[r²SCAN] Sc2Te3 in P21/m: computed lowest direct band-gap energy E_dir = 0.666 eV
[mBEEF] RbI2 in I4/mmm: computed lowest direct band-gap energy E_dir = 2.135 eV
[rMS-RPBEl] SnTiS2Se2 in P3m1, under 4 GPa (remark: doubtful: the gap is so narrow that the bands may be crossed or inverted): computed lowest direct band-gap energy E_dir = 0.294 eV
[HSE06] MoO3 in P63, under biaxial strain of +1.2% in the (10-10) plane: computed lowest direct band-gap energy E_dir = 3.881 eV; vs experiment: MoO3 (orthorhombic alpha-MoO3, Pnma): smallest direct gap = 3.2 eV (nanostructure, diffuse reflectance spectroscopy)
[LDA] InPS2Se2 in C2, (100) surface, thickness t = 11.8 Å: computed lowest direct band-gap energy E_dir = 1.603 eV
[r²SCAN] ordered Ba2As0.5P0.5 in P4/mmm, (101) surface, thickness t = 8.8 Å (remark: doubtful: the gap is so narrow that the bands may be crossed or inverted): computed lowest direct band-gap energy E_dir = 0.318 eV
[HISS] Sr2Cu2CdO2S2 in I4/mmm: computed lowest direct band-gap energy E_dir = 2.856 eV
[AM05] Cs2TiSe3 in Cmcm, under biaxial strain of +1% in the (010) plane: computed lowest direct band-gap energy E_dir = 0.987 eV